When C3Ca3S (Aem2, orthorhombic) is calculated with BEEF-vdW, the calculated minimum direct band gap is 1.19 eV.
When BN (F-43m, cubic) (at 8 GPa) is calculated with GW (G0W0@PBE), the calculated smallest direct gap is 11.16 eV. In experiments on BN (hexagonal layered, P63/mmc), the smallest direct gap is 6.36 eV (film, 300 K, photocurrent excitation spectroscopy).
When AuCGeV (R3m, rhombohedral) is calculated with GGA-PBEsol, the crystal density is 8.389 g/cm3, the mean nearest-neighbour (NN) spacing is 2.053 angstrom, the unit-cell parameter a is 3.492 angstrom, the unit cell dimension c is 18.70 angstrom and the ⟨dNN⟩ (Au site, 3-fold coordination) is 2.041 angstrom.
When Be2CuRh (P4/mmm, tetragonal) is calculated with r2SCAN meta-GGA, the atomic volume is 10.1 Å³ per atom.
We ran GGA-PBEsol on AuCuIn (F-43m, cubic) (on the lattice of AuAgIn) and found that its mean nearest-neighbour (NN) spacing is 2.758 angstrom and its ⟨dNN⟩ (Cu site, 4-fold coordination) is 2.758 angstrom.
We ran r2SCAN+rVV10 on NaPb2SbTe4 (C2/m, monoclinic) and found that its atomic volume is 32.6 Å³ per atom.
We ran GGA-PBEsol on AlCuPt2 (P4/mmm, tetragonal) and found that its DOS within ~0.2 eV of EF is 0.192 states/eV per atom, its average Fermi velocity is 6.226 10⁵ m/s, its arithmetic mean of the Voigt and Reuss shear moduli is 93.54 GPa, its modulus of elasticity (Hill average) is 246.1 GPa, its c11 is 331.6 GPa and its c12 is 159.5 GPa.
When KMgP (P213, cubic) is calculated with HSEsol, the ΔHf is -0.56 eV/atom.